First-principles data

G0W0+BSE gives La2TaNbO8 (Cm) (remark: doubtful) a binding energy of the lowest direct exciton of 0.506 eV, an energy of the lowest bright exciton of 4.235 eV and a refractive index at 589 nm with excitons of 2.293.
HSE06+BSE predicts that theta-aluminum oxide (C2/m) (+3.6% uniaxial deformation along [100]) has a binding energy of the lowest direct exciton of 0.557 eV, an energy of the lowest bright exciton of 6.117 eV and a refractive index at 589 nm with excitons of 1.772. Experimentally, unstrained Al2O3 (R-3c) has an exciton binding of 0.13 eV (from a model of the critical points, by vacuum ultraviolet spectroscopy). Experimentally, unstrained Al2O3 (phase not stated) has a refractive index of 1.77 (at 589 nm).
HSE06+BSE predicts that tetragonal ordered Zr0.5Ti0.5SiO4 (I-4m2) has a binding energy of the lowest direct exciton of 0.618 eV, an energy of the lowest bright exciton of 3.809 eV and a refractive index at 589 nm with excitons of 2.221.
HSE06+BSE gives NaH2N (P-421m) (-0.5% biaxial strain in the (001) plane) a binding energy of the lowest direct exciton of 0.876 eV, an energy of the lowest bright exciton of 3.196 eV and a refractive index at 589 nm with excitons of 1.850.